Calculated properties

Formula & Symmetry & measured & Functional & Result \\
\hline
Mg10P4N13F & Cm & - & HSE06 & computed VBM–CBM gap 3.95 eV \\
CuFNbO3 & P-1, No. 2 & volume 12.44 Å³/atom (diffraction) & r2SCAN & atomic volume 11.6 Å³/atom \\